When CsCl-type ScIr is calculated with revTPSS, the formation energy is -1.0 eV per atom. When it is measured, the formation enthalpy is -179.4 kJ/mol (powder, direct synthesis calorimetry).